Simulation summary

Mn4InAlC2 (P-6m2) was studied in DFT (r2SCAN), where its magnetic moment equals 0.00 μB per atom. Within HSEsol, marcasite-type RuP₂ is found to have a magnetic moment of 0.00 μB per atom. Within hybrid DFT (HSE06), Cu3Au-type Pt₃Mn is found to have a magnetic moment of 1.26 μB per atom. Measurements on it find a saturation moment per atom of 1.01 μB (Cu3Au type, 0 K, ordered state). Within MGGAC, GaInCu₄Fe₂ (P4/mmm) is found to have a magnetic moment of 0.71 μB per atom. Ba2Nb15O32 (R-3) was studied in DFT (r2SCAN), where its magnetic moment equals 0.02 μB per atom. Li4Cr3(CO3)6 (P-1) was studied in r2SCAN+U, where its magnetic moment equals 0.32 μB per atom. MgCd4S5 (I-4) was studied in hybrid DFT (HSE06), where its magnetic moment equals 0.00 μB per atom. Within DFT (PBEsol), FeAgS₂ (P6₃/mmc) is found to have a magnetic moment of 0.25 μB per atom. Within r2SCAN+rVV10, FeLa₂Te₄ (P1̄) is found to have a magnetic moment of 0.00 μB per atom. Within DFT (r2SCAN), GeF₂ (P2₁2₁2₁) is found to have a magnetic moment of 0.00 μB per atom. CaLa2CoO6 (P21/c) was studied in r2SCAN+U, where its magnetic moment equals 0.10 μB per atom. Mn₃Na₂O₇ (P1̄) was studied in DFT (r2SCAN), where its magnetic moment equals 0.00 μB per atom. L10 NiCo was studied in DFT (r2SCAN), where its magnetic moment equals 1.29 μB per atom. Experimentally, NiCo (alloy, Fm-3m) has a saturation moment per atom of 1.235 μB (magnetic induction). Within DFT (r2SCAN), La6CoSn2S14 (P3) is found to have a magnetic moment of 0.13 μB per atom. Within r2SCAN+U, AlNiMg₃₀O₃₂ (P4/mmm) is found to have a magnetic moment of 0.02 μB per atom. insoluble anhydrite (CaSO₄) was studied in r2SCAN+rVV10, where its magnetic moment equals 0.00 μB per atom. Ti3Cu2 (P4/nmm) was studied in DFT (r2SCAN), where its magnetic moment equals 0.00 μB per atom. Au₁₂Pd₅La₂ (R3̄m) was studied in DFT (r2SCAN), where its magnetic moment equals 0.00 μB per atom. Within DFT (r2SCAN), Mn₂CeB₆ (Immm) is found to have a magnetic moment of 0.00 μB per atom. spinel V₂MnO₄ was studied in DFT-LDA, where its magnetic moment equals 0.43 μB per atom. Experiment gives it a saturation moment per atom of 0.293 μB (spinel). Within DFT (r2SCAN), PtNi₂ (Pnma) is found to have a magnetic moment of 0.65 μB per atom. Co₃Ta (I4/mmm) (in the TaIr₃ lattice) was studied in AM05, where its magnetic moment equals 0.59 μB per atom. Within DFT (r2SCAN), ReSrF₆ (R3̄) is found to have a magnetic moment of 0.38 μB per atom. Within DFT (r2SCAN), SrAg3Ti4O12 (Im-3) is found to have a magnetic moment of 0.00 μB per atom. Within r2SCAN+rVV10, Cd₂MgTe₂S (Cmc2₁) is found to have a magnetic moment of 0.00 μB per atom. Within DFT (r2SCAN), VNbAs₂ (P2₁/m) is found to have a magnetic moment of 0.00 μB per atom. Within DFT (PBEsol), Al₃Fe₄Mn (P4/mmm) (uniaxial strain ∥ [001]: +1%) (remark: doubtful: the run may have ended in a false, metastable or unconverged electronic or spin state) is found to have a magnetic moment of 0.24 μB per atom. ScZr3N5 (P-1) was studied in DFT (r2SCAN), where its magnetic moment equals 0.00 μB per atom. Within DFT (PBEsol), an In₅TiSc₄(110) slab (P4/mmm) (4.4 Å thin film) is found to have a magnetic moment of 0.12 μB per atom. Within DFT (r2SCAN), CoRhGa2 (Fm-3m) is found to have a magnetic moment of 0.00 μB per atom. Within r2SCAN+rVV10, InNaCl₄ (Pbcn) is found to have a magnetic moment of 0.00 μB per atom. Within hybrid DFT (HSE06), Co₃Nb (P6₃mc) is found to have a magnetic moment of 1.51 μB per atom. Experimentally, Co3Nb (C15, Fd-3m) has a saturation moment per atom of 0.128 μB.